NiAgCu2 [P4/mmm] | DFT-LDA | E_form: 0.12 eV atom⁻¹
GaAl3As4 [P-4m2, #115] | PBE0@PBE | calculated smallest direct gap: 2.711 eV; vs measured: Ga0.25Al0.75As (alloy, F-43m): smallest direct gap = 2.42 eV (300 K, Schottky barrier photoresponse)
TlTh2Te6 [Immm, #71] | r2SCAN+rVV10 | flat-surface solar absorptance: 60 % | plasmonic figure of merit −ε′/ε″ at 633 nm: 0.00 | reflectance at 633 nm: 33 % | daylight transmittance at a film thickness of 10 nm: 57 % | reflectance difference between polarizations at 633 nm: 5 points
HfSiC2 [P-4m2] | PET-MAD-S 1.6 (machine-learned potential) | VRH shear modulus G: 61.86 GPa | VRH Young's modulus: 165.6 GPa | stiffness matrix element C11: 307.1 GPa | stiffness matrix element C12: 83.18 GPa | stiffness matrix element C13: 140.8 GPa | stiffness matrix element C33: 200.2 GPa
cubic antiperovskite Ba3SbN [Pm-3m] | r2SCAN+rVV10 | density ρ: 5.53 g/cm3 | atomization energy per atom: 3.92 eV atom⁻¹ | total DOS at the Fermi energy: 0.028 per eV per atom
2H-LiNbS2 [P63/mmc] | DFT (PBEsol) (remark: doubtful) | c-axis phonon thermal conductivity κ_ph at T = 300 K: 3.335 W/(m·K)
Mg2AlB2 [R-3m, #166] | r2SCAN meta-GGA | modulus of elasticity in shear: 67 GPa | Young's modulus: 163 GPa
antifluorite Li2S, +1.5% biaxial strain in the (110) plane | DFT (PBEsol) (remark: without LO-TO splitting) | highest phonon wavenumber at q = 0 (without LO–TO splitting): 382 cm-1; vs measured: unstrained Li2S (Fm-3m): highest zone-centre phonon = 373 cm⁻¹ (powder, Raman spectroscopy)